First-principles data

SG4 gives tetragonal BaSrSO [#119] a volume of 24.4 Å³/atom.

r2SCAN shifted to the HSE06 gap + SOC gives monoclinic Na₃AcBi₂S₆ [#12] a refractive index at long wavelengths of 2.71, an electronic permittivity of 7.32, a refractive index at 589 nm of 3.09, a birefringence at long wavelengths of 0.175, a birefringence at 589 nm of 0.280 and an onset of direct absorption at 1 per μm of 2.44 eV.

r2SCAN+rVV10 gives rhombohedral LaYAsTe [#160] a reflectance (450 nm) of 31 %, a reflectance (550 nm) of 27 %, a reflectance (633 nm) of 21 % and a reflectance (650 nm) of 19 %.

r2SCAN gives a neutral Ba vacancy (VBa) (20-fold site) in rhombohedral Ba₃Pt₇Cu₂ [#166] (36 atoms per supercell, pure elements as reference) a formation energy of 3.76 eV.

PBEsol predicts that tetragonal ordered ZnSe₀.₁₂₅Te₀.₈₇₅ [#115] has an elastic constant C13 of 41.08 GPa, an elastic constant C33 of 72.41 GPa, an elastic constant C44 of 32.89 GPa, a Poisson's ratio (Hill average) of 0.295, a longitudinal speed of sound in a polycrystal of 3.849 km/s and a transverse speed of sound in a polycrystal of 2.077 km/s.

HSE06 predicts that a thin (311)-oriented layer of IrSn₂ (thickness ≈ 8 Å, Pb substituted for the outermost Sn) has a work function of 4.31 eV.

r2SCAN predicts that RhPtGe4 [C2/c] has a reflectance (450 nm) of 53 %, a reflectance (550 nm) of 54 %, a reflectance (633 nm) of 52 % and a reflectance (650 nm) of 52 %.

LDA gives a neutral Sn-on-S antisite defect (SnS) (site 5 of 9) in triclinic ordered Sn₀.₈Ge₀.₂S₀.₉Se₀.₁ [#1] (40 atoms per supercell, pure elements as reference) (remark: doubtful: it includes the strain energy of another functional's geometry) a formation energy of 2.09 eV.

r2SCAN with HSE06's shift predicts that a-Ge₀.₄₂Si₀.₂₂Te₀.₃₆ (remark: a learned potential made the glass; this method failed a lab check: Tauc gap, between like materials) has a calculated Tauc gap of 0.629 eV.

Boltzmann equation in PET-MAD, on a structure that the potential relaxed and DFT didn't gives CsCaP [P4/nmm] (temperature: 300) a mean lattice thermal conductivity at 300 K by the Boltzmann equation in a learned potential of 2.44 W/(m K), a lattice thermal conductivity in its best direction at 300 K by the Boltzmann equation in a learned potential of 3.14 W/(m K), a lattice thermal conductivity in its worst direction at 300 K by the Boltzmann equation in a learned potential of 1.03 W/(m K), a ratio of the best direction's lattice thermal conductivity to the worst's at 300 K by the Boltzmann equation in a learned potential of 3.04, a mean lattice thermal conductivity with one isotope of each element at 300 K by the Boltzmann equation in a learned potential of 2.46 W/(m K) and a mean width of the phonons, as a share of their frequency, at 300 K by the Boltzmann equation in a learned potential of 2.10 %.

r2SCAN gives tetragonal Mg₃ZrCd₄ [#123] a unscreened plasma energy of free electrons of 4.75 eV, a least unscreened plasma energy over polarisations of 4.18 eV, a lowest plasmon of 10.72 eV, a plasmonic quality −ε1/ε2 at 633 nm of 0.24, a sunlight absorbed by an opaque piece of 38 % and a daylight through a 10 nm film of 20 %.

PET-OMAD-S (machine-learned potential) predicts that RuCuAl6 [Cmmm] has a lowest optical phonon at the zone centre (negative if imaginary) of 86.02 cm⁻¹.

r2SCAN gives hexagonal LaNi₃Au₂ [#191] a mean Bader charge (La) of 1.65 e, a mean Bader charge (Ni) of -0.07 e and a mean Bader charge (Au) of -0.73 e.

r2SCAN + SOC predicts that tetragonal SrBiS₂F [#129] has a valence spin splitting of 0.00 meV, a valence spin splitting coefficient α of 0.00 eV Å, a conduction spin splitting of 0.00 meV and a conduction spin splitting coefficient α of 0.00 eV Å.

r2SCAN+rVV10 with HSE06 band edges gives a Se-on-S antisite defect (SeS) in monoclinic ordered SiSe₀.₅S₁.₅ [#8] (Wyckoff position 2a (0.62, 0, 0.32)) a unpaired electrons (charge +1) of 1 and a unpaired electrons (charge 0) of 0.00.

r2SCAN shifted to the HSE06 gap gives ZnGa3ON3 [P1] a calculated onset above band gap of 0.06 eV, an onset of direct absorption at 10 per μm of 4.06 eV, a direct absorption at 589 nm of 0.00 per μm and an efficiency of an ideal solar cell 0.5 μm thick by direct absorption of 9.0 %.

MACE-MPA-0+D3(BJ) (machine-learned potential) predicts that monoclinic ZrSe₂Br₂ [#12] (-3.6% (001) biaxial strain) (remark: doubtful: it relaxed to a cell whose proportions differ from the given one's by over 8%) has a lowest optical phonon at the zone centre (negative if imaginary) of 61.27 cm⁻¹.

r2SCAN gives rhombohedral Co₂AuGe₄ (10-14) [#166] (outermost layer half a plane of Au, subsurface Ge) a surface energy of 1.11 J/m2.

PBEsol predicts that orthorhombic TaRh₂B₄ [#71] (uniaxial strain ∥ [001]: +0.75%) (remark: without LO-TO splitting) has a highest zone-center phonon frequency of 743 cm-1.

HSE06 + SOC predicts that conduction electrons in monoclinic PdSnSe₄ [#12] has a highest power factor over relaxation time (with a coefficient of at least 100 microvolt per K, 300 K) of 21 ×10¹⁰ W/(m K² s).

AM05 predicts that Hf3B2N [P-3m1] (+1.2% uniaxial strain along [0001]) has a density of states within about 0.2 eV of the Fermi level of 0.296 states/eV per atom.

r2SCAN gives a neutral B vacancy (VB) (site 2 of 2) in hexagonal Ta₄B₃Sn [#194] (48 atoms per supercell, pure elements as reference) a formation energy of 2.45 eV.

r2SCAN gives tetragonal LaTaNbIr₂ [#119] a permittivity at 633 nm (ε1) of 7.7 and a permittivity at 633 nm (ε2) of 23.

When Zr2Pd (I4/mmm) is measured, the volume is 19.87 Å³/atom (diffraction). r2SCAN gives MoSi2-type Zr2Pd [I4/mmm] a volume of 20.0 Å³/atom.